{"compound": "Fm-3m CrN(100) on Fm-3m NaBr(100)", "method": "r²SCAN+rVV10 with HSE06 band edges", "valence band offset of CrN with respect to NaBr [eV]": 2.75, "conduction band offset of CrN with respect to NaBr [eV]": -0.964}
{"compound": "Ir4Si5", "space_group": "P21/m, No. 11", "method": "r2SCAN meta-GGA", "rigidity modulus [GPa]": 108, "Young's modulus (Y) [GPa]": 277}
{"compound": "Sc3In3TiS8", "space_group": "R-3m, No. 166", "method": "r2SCAN meta-GGA", "interband part of Im ε(ω) at a photon energy of 0.5 eV": 0.54, "interband part of Im ε(ω) at a photon energy of 0.75 eV": 0.94, "interband part of Im ε(ω) at a photon energy of 1 eV": 2.6, "interband part of Im ε(ω) at a photon energy of 1.25 eV": 4.1, "interband part of Im ε(ω) at a photon energy of 1.5 eV": 6.4, "interband part of Im ε(ω) at a photon energy of 2 eV": 6.4}
{"compound": "Co3IrPd4", "space_group": "R-3m", "method": "r2SCAN meta-GGA", "incompressibility [GPa]": 204}
{"compound": "TiPd4Zn3", "space_group": "Pmma", "method": "r2SCAN meta-GGA", "Ti 3d orbital occupancy per atom": 2.8, "DOS-weighted average of E − EF over occupied Ti 3d states [eV]": -2.41, "Pd 4d orbital occupancy per atom": 9.4, "DOS-weighted average of E − EF over occupied Pd 4d states [eV]": -3.55, "Zn 3d orbital occupancy per atom": 10, "DOS-weighted average of E − EF over occupied Zn 3d states [eV]": -7.46}
{"compound": "IrGaAl4", "space_group": "I41/amd, No. 141", "method": "r2SCAN meta-GGA", "electronic density of states N(EF) with SO coupling [per eV per atom]": 0.30}
{"compound": "TiSi", "space_group": "Cmcm", "system": "dilute Mg solute", "method": "r2SCAN meta-GGA", "remark": "it replaces Ti", "dissolution energy at saturation [eV]": 1.02, "ΔV [Å³ per solute atom]": 4.7}
{"compound": "ScPd7Si2", "space_group": "I4/mmm, No. 139", "method": "r2SCAN meta-GGA", "single-crystal elastic constant C11 [GPa]": 242, "single-crystal elastic constant C12 [GPa]": 157, "single-crystal elastic constant C13 [GPa]": 118, "single-crystal elastic constant C33 [GPa]": 262, "single-crystal elastic constant C44 [GPa]": 43.1, "single-crystal elastic constant C66 [GPa]": 102}
{"compound": "TiCu2", "space_group": "Cmcm", "system": "neutral Cu vacancy, Cu-rich", "method": "r2SCAN meta-GGA", "unrelaxed defect formation energy [eV]": 1.54, "change in net magnetisation [μ_B]": 0.1}
{"compound": "NaCr2PaO8", "space_group": "I-4m2", "method": "r2SCAN meta-GGA", "me* along c [m0]": 1.1}
{"compound": "MoBO3", "space_group": "R-3c, No. 167", "method": "DFT (PBEsol)", "incompressibility [GPa]": 195}
{"compound": "Y2IrB10", "space_group": "Pbam, No. 55", "system": "193Ir Mössbauer spectroscopy", "method": "r2SCAN meta-GGA", "iridium isomer shift referenced to metallic iridium [mm/s]": 0.71}
{"compound": "Sc6Ni2Cu", "space_group": "Immm", "method": "r2SCAN meta-GGA", "single-crystal elastic constant C11 [GPa]": 115, "single-crystal elastic constant C12 [GPa]": 62.1, "single-crystal elastic constant C13 [GPa]": 55.5, "single-crystal elastic constant C22 [GPa]": 111, "single-crystal elastic constant C23 [GPa]": 64.5, "single-crystal elastic constant C33 [GPa]": 117}
{"compound": "ML HfSe2 contacted by Ag(100)", "method": "r²SCAN+rVV10", "unrelaxed work of separation W_sep [J/m²]": 0.750, "interfacial spacing [Å]": 2.592, "work function Φ of the contact [eV]": 4.326}
{"compound": "Zn3TeS2", "space_group": "Cc", "method": "r²SCAN+rVV10", "incompressibility [GPa]": 69}
{"compound": "CeU2O6", "space_group": "Immm", "method": "HSE06 hybrid DFT", "maximum absolute site-projected moment within U spheres [μ_B]": 1.67, "maximum absolute site-projected moment within Ce spheres [μ_B]": 0.13}
{"compound": "AgBiF4", "space_group": "P4/mmm, No. 123", "system": "hole carriers", "method": "HSE06 with spin–orbit coupling", "remark": "The holes are so heavy that they may hop rather than move in bands, which the calculation assumes", "maximum S²σ/τ at room temperature [×10¹⁰ W/(m K² s)]": 8.0, "maximum S²σ/τ at 600 K [×10¹⁰ W/(m K² s)]": 8.8, "maximum S²σ/τ at 900 K [×10¹⁰ W/(m K² s)]": 8.5}
{"compound": "MgTaRh2", "space_group": "I4/mmm, No. 139", "method": "r2SCAN meta-GGA", "basal-plane resistivity scaling figure of merit (ρ0λ) [10⁻¹⁶ Ω m²]": 53.29, "ρλ product along [001] [10⁻¹⁶ Ω m²]": 6.080}
{"compound": "CaSiO3", "space_group": "Imma, No. 74", "method": "r2SCAN meta-GGA", "static dielectric constant κ": 18.6, "expt.": "CaSiO3 (wollastonite, P-1): static permittivity = 6.17 (293 K)"}
{"compound": "In3AsS2", "space_group": "Immm, No. 71", "method": "r2SCAN meta-GGA", "average QTAIM atomic volume of In [Å3]": 19.3, "average QTAIM atomic volume of As [Å3]": 26.2, "average QTAIM atomic volume of S [Å3]": 25.4}
{"compound": "CsRbTl2Hg2S4", "space_group": "P2, No. 3", "system": "-0.5% (001) biaxial strain", "method": "DFT (PBEsol)", "calculated lowest direct bandgap [eV]": 1.359}
{"compound": "Tl3Hg2USe6", "space_group": "C2/m, No. 12", "method": "r²SCAN+rVV10", "mean atomic volume [Å³ per atom]": 28.6}
{"compound": "Ag2BeSiO4", "space_group": "Pca21, No. 29", "method": "r2SCAN meta-GGA", "energy above hull (E_hull) [meV/atom]": 26, "cohesive energy per atom [eV per atom]": 5.11, "D_calc [g/cm3]": 5.92}
{"compound": "CaMgSi2O6", "space_group": "C2/c, No. 15", "method": "r²SCAN shifted to the HSE06 gap", "RI at 589 nm (vibration direction 9° from a)": 1.60, "refractive index along the b axis at 589 nm": 1.61, "index of refraction at 589 nm almost perpendicular to the ab-plane": 1.62, "expt.": "refractive index = 1.695 (powder, white light)"}